Crystal, Space group, Case, Theory, Remark, Result, measured
Ti2W, P-3m1, -, PBEsol+DMFT, -, electronic heat capacity coefficient 11.850 mJ/(mol K²), -
Heusler SnPd2Er, -, -, r²SCAN, 4f levels left out, hull distance 0.0 meV atom⁻¹; electronic density of states at the Fermi level N(EF) 0.43 per eV per atom; band-structure Sommerfeld coefficient γ_band 4.04 mJ/(mol K²); volumetric mass density 11.02 g/cm^3; formation energy with SOC -0.918 eV atom⁻¹, -
Sr3Ag4Ge2, C2/m, -, r²SCAN, -, hull distance 45 meV atom⁻¹; cohesive energy (E_coh) 3.13 eV atom⁻¹; electronic density of states at the Fermi level N(EF) 0.47 per eV per atom; band-structure Sommerfeld coefficient γ_band 10.08 mJ/(mol K²); volumetric mass density 5.90 g/cm^3, -
rhombohedral VMg2Y3S8, "R-3m, no. 166", -, r²SCAN, -, CV at 50 K 66 J/(mol K); CV at 100 K 176 J/(mol K); CV at 200 K 284 J/(mol K); CV at 298 K 316 J/(mol K); CV at 600 K 340 J/(mol K); CV at 1000 K 346 J/(mol K), -
hexagonal Bi2SnTi6, "P-62m, no. 189", -, r²SCAN, -, hull distance 99 meV atom⁻¹; cohesive energy (E_coh) 4.19 eV atom⁻¹; electronic density of states at the Fermi level N(EF) 0.38 per eV per atom; band-structure Sommerfeld coefficient γ_band 8.10 mJ/(mol K²); volumetric mass density 7.67 g/cm^3; formation energy with SOC -0.174 eV atom⁻¹, -
La4AuGeO, Cmcm, -, r²SCAN, -, hull distance 68 meV atom⁻¹; cohesive energy (E_coh) 5.10 eV atom⁻¹; electronic density of states at the Fermi level N(EF) 0.56 per eV per atom; band-structure Sommerfeld coefficient γ_band 9.17 mJ/(mol K²); volumetric mass density 7.35 g/cm^3; formation energy with SOC -1.415 eV atom⁻¹, -
rhombohedral Ti3O, "R32, no. 155", under 8 GPa, PBEsol+DMFT, -, electronic heat capacity coefficient 5.416 mJ/(mol K²), -
monoclinic PdY5Se4, "C2/m, no. 12", -, r²SCAN, -, hull distance 16 meV atom⁻¹; cohesive energy (E_coh) 5.28 eV atom⁻¹; electronic density of states at the Fermi level N(EF) 0.50 per eV per atom; band-structure Sommerfeld coefficient γ_band 11.8 mJ/(mol K²); volumetric mass density 5.94 g/cm^3, -
C15 Laves phase V2Ta, -, -, PET-OMAD-S (machine-learned potential), -, lowest optical phonon frequency at Γ (imaginary shown as negative) 139.3 1/cm; mean linear expansion coefficient α at room temperature 9.833 10⁻⁶/K; mean Gruneisen parameter ⟨γ⟩ (300 K) 1.992; isobaric heat capacity at room temperature 70.95 J/(mol K); S_298.15 93.60 J/(mol K), -
cubic TiSr6O8, "Fm-3m, no. 225", -, r²SCAN, -, CV at 50 K 60 J/(mol K); CV at 100 K 158 J/(mol K); CV at 200 K 274 J/(mol K); CV at 298 K 321 J/(mol K); CV at 600 K 360 J/(mol K); CV at 1000 K 369 J/(mol K), -
tetragonal ZnRhNb2, "P4/mmm, no. 123", -, r²SCAN, -, hull distance 92 meV atom⁻¹; cohesive energy (E_coh) 5.22 eV atom⁻¹; electronic density of states at the Fermi level N(EF) 0.70 per eV per atom; band-structure Sommerfeld coefficient γ_band 6.64 mJ/(mol K²); volumetric mass density 9.40 g/cm^3, -
monoclinic K4BN2Cl, "P21/c, no. 14", -, "PET-MAD, harmonic, at constant volume, on a structure that the potential relaxed and DFT didn't", -, "lattice specific heat Cv at 298 K (harmonic phonons, ML potential) 169.6 J/(mol K)", -
MgGe(BO3)2, R-3, -, r²SCAN, -, CV at 50 K 6 J/(mol K); CV at 100 K 37 J/(mol K); CV at 200 K 104 J/(mol K); CV at 298 K 147 J/(mol K); CV at 600 K 207 J/(mol K); CV at 1000 K 232 J/(mol K), -
monoclinic SbBO3, "Cc, no. 9", -, r²SCAN+rVV10, -, phonon entropy Sph(50 K) 12.5 J/(mol K); phonon entropy Sph(100 K) 34.0 J/(mol K); phonon entropy Sph(200 K) 71.0 J/(mol K); phonon entropy Sph(298 K) 100.5 J/(mol K); phonon entropy Sph(600 K) 167.0 J/(mol K); phonon entropy Sph(1000 K) 224.5 J/(mol K), -
hexagonal Al3ZnPd2Hf3, "P-62m, no. 189", -, r²SCAN, -, hull distance 90 meV atom⁻¹; cohesive energy (E_coh) 4.96 eV atom⁻¹; electronic density of states at the Fermi level N(EF) 0.44 per eV per atom; band-structure Sommerfeld coefficient γ_band 9.27 mJ/(mol K²); volumetric mass density 9.55 g/cm^3; formation energy with SOC -0.571 eV atom⁻¹, -
SrCu3Ga2, Cmcm, -, r²SCAN, -, hull distance 43 meV atom⁻¹; cohesive energy (E_coh) 3.45 eV atom⁻¹; electronic density of states at the Fermi level N(EF) 0.42 per eV per atom; band-structure Sommerfeld coefficient γ_band 5.94 mJ/(mol K²); volumetric mass density 6.59 g/cm^3, -
"amorphous Si53C47 (at.%, 2.259 g/cm3)", -, -, r²SCAN+rVV10, a learned potential made the glass, vibrational entropy S_vib at room temperature 1.50 k_B per atom; zero-point energy per atom 91.9 meV atom⁻¹, -
amorphous (SnO2)0.683(In2O3)0.242(WO3)0.075, -, -, r²SCAN+rVV10, a learned potential made the glass, vibrational entropy S_vib at room temperature 2.50 k_B per atom; zero-point energy per atom 66.3 meV atom⁻¹, -
tetragonal Au2YbSi2, "I4/mmm, no. 139", -, r²SCAN, -, hull distance 0.0 meV atom⁻¹; cohesive energy (E_coh) 4.19 eV atom⁻¹; electronic density of states at the Fermi level N(EF) 0.41 per eV per atom; band-structure Sommerfeld coefficient γ_band 4.85 mJ/(mol K²); volumetric mass density 11.21 g/cm^3; formation energy with SOC -0.577 eV atom⁻¹, -
orthorhombic AlV3C, "Cmcm, no. 63", -, r²SCAN, -, hull distance 68 meV atom⁻¹; cohesive energy (E_coh) 5.48 eV atom⁻¹; electronic density of states at the Fermi level N(EF) 0.43 per eV per atom; band-structure Sommerfeld coefficient γ_band 5.10 mJ/(mol K²); volumetric mass density 5.23 g/cm^3, -
orthorhombic AlGaMn2, "Pmmm, no. 47", -, r²SCAN, -, phonon entropy Sph(50 K) 5.6 J/(mol K); phonon entropy Sph(100 K) 28.4 J/(mol K); phonon entropy Sph(200 K) 76.0 J/(mol K); phonon entropy Sph(298 K) 110.8 J/(mol K); phonon entropy Sph(600 K) 177.6 J/(mol K); phonon entropy Sph(1000 K) 227.6 J/(mol K), -
MgY3O, Pm-3m, -, PET-OMAD-S (machine-learned potential), -, lowest optical phonon frequency at Γ (imaginary shown as negative) 139.1 1/cm; mean linear expansion coefficient α at room temperature 11.83 10⁻⁶/K; mean Gruneisen parameter ⟨γ⟩ (300 K) 1.470; isobaric heat capacity at room temperature 115.90 J/(mol K); S_298.15 151.35 J/(mol K), -
monoclinic Al4Pd2La3, "C2/m, no. 12", -, r²SCAN, -, hull distance 50 meV atom⁻¹; cohesive energy (E_coh) 4.51 eV atom⁻¹; electronic density of states at the Fermi level N(EF) 0.40 per eV per atom; band-structure Sommerfeld coefficient γ_band 8.46 mJ/(mol K²); volumetric mass density 5.80 g/cm^3, -
cubic AlPtMo6, "Pm-3, no. 200", -, PET-OMAD-S (machine-learned potential), -, lowest optical phonon frequency at Γ (imaginary shown as negative) 112.2 1/cm; mean linear expansion coefficient α at room temperature 6.027 10⁻⁶/K; mean Gruneisen parameter ⟨γ⟩ (300 K) 1.778; isobaric heat capacity at room temperature 184.72 J/(mol K); S_298.15 225.28 J/(mol K), -
Ag3Sn with Cu on 4 of 18 Ag sites and Bi on 2 of 6 Sn sites, -, -, r²SCAN, it fails the test of stability, excess volume relative to the pure elements -5.97 %; ΔfH 0.0600 eV/atom; E_hull (compound itself excluded from the hull) 0.078 eV/atom, -
monoclinic TaHfY2N4, "P2/m, no. 10", -, r²SCAN, -, hull distance 66 meV atom⁻¹; cohesive energy (E_coh) 6.97 eV atom⁻¹; electronic density of states at the Fermi level N(EF) 0.27 per eV per atom; band-structure Sommerfeld coefficient γ_band 5.12 mJ/(mol K²); volumetric mass density 9.85 g/cm^3; formation energy with SOC -1.754 eV atom⁻¹, -
tetragonal Al2Ni5Y, "I4/mmm, no. 139", -, PBEsol+DMFT, -, electronic heat capacity coefficient 8.976 mJ/(mol K²), -
tetragonal PaNdO4, "I41/amd, no. 141", -, "r²SCAN, harmonic, at constant volume", -, harmonic heat capacity CV at 298 K (r2SCAN) 120.6 J/(mol K), -
monoclinic Ni7V3, "C2/m, no. 12", -, "r²SCAN, harmonic", -, "upper-to-lower edge frequency ratio of the lowest phonon band gap (r2SCAN, 1 if no gap) 1; r2SCAN zero-point vibrational energy 39.6 meV atom⁻¹; vibrational entropy S_vib at 298 K (r2SCAN) 264 J/(mol K); harmonic ρc_v(298 K) from r2SCAN 3.422 MJ/(m³·K)", -
orthorhombic Rh5Ca2B4, "Fmmm, no. 69", -, r²SCAN, -, CV at 50 K 42 J/(mol K); CV at 100 K 114 J/(mol K); CV at 200 K 192 J/(mol K); CV at 298 K 228 J/(mol K); CV at 600 K 261 J/(mol K); CV at 1000 K 270 J/(mol K), -
K2MnF6, P63mc, -, r²SCAN+U, -, phonon entropy Sph(50 K) 27.9 J/(mol K); phonon entropy Sph(100 K) 83.7 J/(mol K); phonon entropy Sph(200 K) 176.4 J/(mol K); phonon entropy Sph(298 K) 246.6 J/(mol K); phonon entropy Sph(600 K) 387.9 J/(mol K); phonon entropy Sph(1000 K) 499.5 J/(mol K), -
FePt3, Pmmm, -, r²SCAN, -, hull distance 73 meV atom⁻¹; cohesive energy (E_coh) 5.65 eV atom⁻¹; electronic density of states at the Fermi level N(EF) 0.73 per eV per atom; band-structure Sommerfeld coefficient γ_band 6.88 mJ/(mol K²); volumetric mass density 18.1 g/cm^3; formation energy with SOC -0.209 eV atom⁻¹, "FePt3 (Pm-3m): formation enthalpy = -82.78 kJ/mol, or -0.2145 eV/atom (high-temperature direct synthesis calorimetry); FePt3 (isoferroplatinum, Pm-3m): density = 18.41 g/cm³ (calculated from X-ray cell)"